Computed values

formula, space group, case, functional, "component of the lattice thermal conductivity tensor along c at 300 K (DFT-HSE06, BTE) [W m⁻¹ K⁻¹]", experiment
BaRh2SnO6, Cmcm, temperature: 300, HSE, 3.33, -
chalcopyrite ZnGeP2, I-42d, temperature: 300, HSE06+D3, 48.73, "thermal conductivity = 36 W/(m K) (along c, 300 K)"
La2BeGeO6, C2, temperature: 300, HSE, 15.88, -